Calculated properties

According to PBEsol, 2H-aluminum monophosphide (AlP) has a lowest optical phonon at the zone centre (negative if imaginary) of 99.10 cm⁻¹, a mean linear thermal expansion coefficient at 300 K of 2.607 10⁻⁶/K, a thermal expansion coefficient across the c axis at 300 K of 2.724 10⁻⁶/K, a thermal expansion coefficient along the c axis at 300 K of 2.373 10⁻⁶/K, a mean Grüneisen parameter at 300 K of 0.405 and a heat capacity at constant pressure at 300 K of 41.36 J/(mol K). Experimentally, AlP (F-43m) has a linear thermal expansion coefficient of 4.5 10⁻⁶/K (300 K) and a heat capacity of 42.14 J/(mol K) (300 K, handbook value). Experimentally, AlP (zinc blende, F-43m) has a linear thermal expansion coefficient of 4.5 10⁻⁶/K.

At the PET-OMAD-S (machine-learned potential) level, HgAs₂O₆ (P3̄1m, #162) shows a lowest optical phonon at the zone centre (negative if imaginary) of 103.0 cm⁻¹, a mean linear thermal expansion coefficient at 300 K of 7.108 10⁻⁶/K, a mean Grüneisen parameter at 300 K of 1.003, a heat capacity at constant pressure at 300 K of 164.34 J/(mol K) and an entropy at 298.15 K of 171.63 J/(mol K).

At the PBEsol level, CuPt-ordered InGaAs2 (R3m) shows a lowest optical phonon at the zone centre (negative if imaginary) of 46.10 cm⁻¹, a mean linear thermal expansion coefficient at 300 K of 6.251 10⁻⁶/K, a thermal expansion coefficient across the c axis at 300 K of 6.414 10⁻⁶/K, a thermal expansion coefficient along the c axis at 300 K of 5.925 10⁻⁶/K, a mean Grüneisen parameter at 300 K of 0.737 and a heat capacity at constant pressure at 300 K of 94.68 J/(mol K).

At the PET-OMAD-S (machine-learned potential) level, sinoite (disilicon dinitride oxide) (Si2N2O) (at 4 GPa) shows a lowest optical phonon at the zone centre (negative if imaginary) of 226.9 cm⁻¹, a mean linear thermal expansion coefficient at 300 K of -0.691 10⁻⁶/K, a mean Grüneisen parameter at 300 K of -0.114, a heat capacity at constant pressure at 300 K of 69.25 J/(mol K) and an entropy at 298.15 K of 54.60 J/(mol K). When Si2N2O (Cmc21) at ambient pressure is measured, the linear thermal expansion coefficient is 4.3 10⁻⁶/K (ceramic, 298 to 1273 K). When Si2N2O (sinoite, Cmc21) at ambient pressure is measured, the standard entropy is 44.26 J/(mol K) (298.15 K).

According to PBEsol, AlBP2 (R3m) has a lowest optical phonon at the zone centre (negative if imaginary) of 128.4 cm⁻¹, a mean linear thermal expansion coefficient at 300 K of 4.006 10⁻⁶/K, a thermal expansion coefficient across the c axis at 300 K of 5.113 10⁻⁶/K, a thermal expansion coefficient along the c axis at 300 K of 1.792 10⁻⁶/K, a mean Grüneisen parameter at 300 K of 0.654 and a heat capacity at constant pressure at 300 K of 74.76 J/(mol K).

At the PBEsol level, In2AlAs3 (Imm2) shows a lowest optical phonon at the zone centre (negative if imaginary) of 50.45 cm⁻¹, a mean linear thermal expansion coefficient at 300 K of 4.758 10⁻⁶/K, a mean Grüneisen parameter at 300 K of 0.592, a heat capacity at constant pressure at 300 K of 139.80 J/(mol K) and an entropy at 298.15 K of 212.04 J/(mol K).

At the PBEsol level, fluorite-type lead difluoride (PbF2) shows a lowest optical phonon at the zone centre (negative if imaginary) of 113.7 cm⁻¹, a mean linear thermal expansion coefficient at 300 K of 25.85 10⁻⁶/K, a mean Grüneisen parameter at 300 K of 2.612, a heat capacity at constant pressure at 300 K of 75.12 J/(mol K) and an entropy at 298.15 K of 110.67 J/(mol K). Experiment gives it a linear thermal expansion coefficient of 29 10⁻⁶/K (β, 300 K), a Grüneisen parameter of 0.8 (fluorite, low-temperature limit), a heat capacity of 74.28 J/(mol K) (fluorite, 300 K) and a standard entropy of 114.43 J/(mol K) (beta).

At the PBEsol level, chalcopyrite lithium aluminum ditelluride (LiAlTe2) shows a lowest optical phonon at the zone centre (negative if imaginary) of 45.38 cm⁻¹, a mean linear thermal expansion coefficient at 300 K of 8.923 10⁻⁶/K, a mean Grüneisen parameter at 300 K of 0.624, a heat capacity at constant pressure at 300 K of 91.36 J/(mol K) and an entropy at 298.15 K of 142.48 J/(mol K).

At the PBEsol level, half-Heusler RhTiSb shows a lowest optical phonon at the zone centre (negative if imaginary) of 208.7 cm⁻¹, a mean linear thermal expansion coefficient at 300 K of 7.101 10⁻⁶/K, a mean Grüneisen parameter at 300 K of 1.623, a heat capacity at constant pressure at 300 K of 70.26 J/(mol K) and an entropy at 298.15 K of 90.72 J/(mol K).

According to PET-OMAD-S (machine-learned potential), cubic barium difluoride (BaF2) has a lowest optical phonon at the zone centre (negative if imaginary) of 174.6 cm⁻¹, a mean linear thermal expansion coefficient at 300 K of 20.78 10⁻⁶/K, a mean Grüneisen parameter at 300 K of 1.917, a heat capacity at constant pressure at 300 K of 72.60 J/(mol K) and an entropy at 298.15 K of 98.97 J/(mol K). In the lab, it shows a Grüneisen parameter of 1.8 (298 K), a heat capacity of 71.1 J/(mol K) (300.7 K) and a standard entropy of 96.4 J/(mol K) (298 K).

At the PET-OMAD-S (machine-learned potential) level, NbHfC₂ (P4/mmm, #123) shows a lowest optical phonon at the zone centre (negative if imaginary) of 178.2 cm⁻¹, a mean linear thermal expansion coefficient at 300 K of 6.453 10⁻⁶/K, a thermal expansion coefficient across the c axis at 300 K of 6.768 10⁻⁶/K, a thermal expansion coefficient along the c axis at 300 K of 5.825 10⁻⁶/K, a mean Grüneisen parameter at 300 K of 1.825 and a heat capacity at constant pressure at 300 K of 75.84 J/(mol K).

At the PET-OMAD-S (machine-learned potential) level, NbN (I41md) shows a lowest optical phonon at the zone centre (negative if imaginary) of 187.8 cm⁻¹, a mean linear thermal expansion coefficient at 300 K of 5.416 10⁻⁶/K, a thermal expansion coefficient across the c axis at 300 K of 8.073 10⁻⁶/K, a thermal expansion coefficient along the c axis at 300 K of 0.103 10⁻⁶/K, a mean Grüneisen parameter at 300 K of 1.618 and a heat capacity at constant pressure at 300 K of 38.26 J/(mol K). In the lab, NbN (cubic, Fm-3m) shows a heat capacity of 45 J/(mol K). In the lab, NbN (fcc, Fm-3m) shows a linear thermal expansion coefficient of 10.1 10⁻⁶/K. In the lab, NbN (phase not stated) shows a linear thermal expansion coefficient of 10.1 10⁻⁶/K (293 to 543 K).

According to PBEsol, Lu3PbC (Pm-3m) has a lowest optical phonon at the zone centre (negative if imaginary) of 87.10 cm⁻¹, a mean linear thermal expansion coefficient at 300 K of 9.158 10⁻⁶/K, a mean Grüneisen parameter at 300 K of 1.375, a heat capacity at constant pressure at 300 K of 116.90 J/(mol K) and an entropy at 298.15 K of 191.60 J/(mol K).

At the PBEsol level, NiIr₃ (P6̄m2, #187) shows a lowest optical phonon at the zone centre (negative if imaginary) of 84.64 cm⁻¹, a mean linear thermal expansion coefficient at 300 K of 7.012 10⁻⁶/K, a thermal expansion coefficient across the c axis at 300 K of 5.722 10⁻⁶/K, a thermal expansion coefficient along the c axis at 300 K of 9.591 10⁻⁶/K, a mean Grüneisen parameter at 300 K of 2.347 and a heat capacity at constant pressure at 300 K of 100.32 J/(mol K).

At the PET-OMAD-S (machine-learned potential) level, rhombohedral silver antimony ditelluride (AgSbTe2) shows a lowest optical phonon at the zone centre (negative if imaginary) of 76.31 cm⁻¹, a mean linear thermal expansion coefficient at 300 K of 26.99 10⁻⁶/K, a mean Grüneisen parameter at 300 K of 2.866, a heat capacity at constant pressure at 300 K of 105.16 J/(mol K) and an entropy at 298.15 K of 197.80 J/(mol K). Experiment gives AgSbTe2 (Fm-3m) a Grüneisen parameter of 2.05 and a standard entropy of 204.6 J/(mol K) (298 K, EMF). Experiment gives AgSbTe2 (disordered rock salt, Fm-3m) a heat capacity of 105 J/(mol K) (ceramic, 295 K, differential scanning calorimetry).

According to PBEsol, chalcopyrite zinc tin diarsenide (ZnSnAs2) has a lowest optical phonon at the zone centre (negative if imaginary) of 58.50 cm⁻¹, a mean linear thermal expansion coefficient at 300 K of 5.609 10⁻⁶/K, a mean Grüneisen parameter at 300 K of 0.659, a heat capacity at constant pressure at 300 K of 94.80 J/(mol K) and an entropy at 298.15 K of 147.40 J/(mol K). As measured, ZnSnAs2 (I-42d) has a heat capacity of 96.4 J/(mol K) and a standard entropy of 163.7 J/(mol K).

At the PET-OMAD-S (machine-learned potential) level, ordered Cd₀.₅Zn₀.₅O (P3m1, #156) shows a lowest optical phonon at the zone centre (negative if imaginary) of 64.19 cm⁻¹, a mean linear thermal expansion coefficient at 300 K of 2.526 10⁻⁶/K, a thermal expansion coefficient across the c axis at 300 K of 3.082 10⁻⁶/K, a thermal expansion coefficient along the c axis at 300 K of 1.414 10⁻⁶/K, a mean Grüneisen parameter at 300 K of 0.344 and a heat capacity at constant pressure at 300 K of 41.82 J/(mol K).

At the PET-OMAD-S (machine-learned potential) level, L21 InAu₂Hf shows a lowest optical phonon at the zone centre (negative if imaginary) of 85.52 cm⁻¹, a mean linear thermal expansion coefficient at 300 K of 13.65 10⁻⁶/K, a mean Grüneisen parameter at 300 K of 2.590, a heat capacity at constant pressure at 300 K of 101.12 J/(mol K) and an entropy at 298.15 K of 196.04 J/(mol K).

According to PET-OMAD-S (machine-learned potential), ordered Mo₀.₅W₀.₅C (P3̄m1, #164) has a lowest optical phonon at the zone centre (negative if imaginary) of 165.5 cm⁻¹, a mean linear thermal expansion coefficient at 300 K of 5.172 10⁻⁶/K, a thermal expansion coefficient across the c axis at 300 K of 6.653 10⁻⁶/K, a thermal expansion coefficient along the c axis at 300 K of 2.209 10⁻⁶/K, a mean Grüneisen parameter at 300 K of 1.876 and a heat capacity at constant pressure at 300 K of 36.82 J/(mol K).

At the PBEsol level, hcp elemental ruthenium (Ru) (at 3 GPa) shows a lowest optical phonon at the zone centre (negative if imaginary) of 198.8 cm⁻¹, a mean linear thermal expansion coefficient at 300 K of 5.502 10⁻⁶/K, a thermal expansion coefficient across the c axis at 300 K of 4.941 10⁻⁶/K, a thermal expansion coefficient along the c axis at 300 K of 6.623 10⁻⁶/K, a mean Grüneisen parameter at 300 K of 2.033 and a heat capacity at constant pressure at 300 K of 23.68 J/(mol K). Experimentally, Ru (P63/mmc) at ambient pressure has a linear thermal expansion coefficient of 6.7 10⁻⁶/K (polycrystal, 273 to 373 K). Experimentally, Ru (hcp, P63/mmc) at ambient pressure has a linear thermal expansion coefficient of 6.7 10⁻⁶/K (in the basal plane, 300 K) and a heat capacity of 24.06 J/(mol K) (298 K). Experimentally, Ru (hexagonal, P63/mmc) at ambient pressure has a linear thermal expansion coefficient of 8.8 10⁻⁶/K (along c, 323 K).

At the PBE level, antifluorite K2O (Fm-3m) shows a lowest optical phonon at the zone centre (negative if imaginary) of 151.2 cm⁻¹, a mean linear thermal expansion coefficient at 300 K of 35.12 10⁻⁶/K, a mean Grüneisen parameter at 300 K of 1.692, a heat capacity at constant pressure at 300 K of 74.79 J/(mol K) and an entropy at 298.15 K of 106.62 J/(mol K). As measured, K2O (Fm-3m) has a heat capacity of 72 J/(mol K) (298 K) and a standard entropy of 94.1 J/(mol K) (cubic, 298.15 K).

According to PBEsol, MgCdSe2 (P3m1) has a lowest optical phonon at the zone centre (negative if imaginary) of 41.81 cm⁻¹, a mean linear thermal expansion coefficient at 300 K of 3.599 10⁻⁶/K, a thermal expansion coefficient across the c axis at 300 K of 4.528 10⁻⁶/K, a thermal expansion coefficient along the c axis at 300 K of 1.743 10⁻⁶/K, a mean Grüneisen parameter at 300 K of 0.373 and a heat capacity at constant pressure at 300 K of 94.32 J/(mol K).

At the PET-OMAD-S (machine-learned potential) level, AlRhLi₂ (F4̄3m, #216) shows a lowest optical phonon at the zone centre (negative if imaginary) of 234.5 cm⁻¹, a mean linear thermal expansion coefficient at 300 K of 13.60 10⁻⁶/K, a mean Grüneisen parameter at 300 K of 1.290, a heat capacity at constant pressure at 300 K of 85.44 J/(mol K) and an entropy at 298.15 K of 91.92 J/(mol K).

At the PET-OMAD-S (machine-learned potential) level, GaIrLi₂ (F4̄3m, #216) shows a lowest optical phonon at the zone centre (negative if imaginary) of 172.6 cm⁻¹, a mean linear thermal expansion coefficient at 300 K of 12.91 10⁻⁶/K, a mean Grüneisen parameter at 300 K of 1.422, a heat capacity at constant pressure at 300 K of 87.64 J/(mol K) and an entropy at 298.15 K of 107.84 J/(mol K).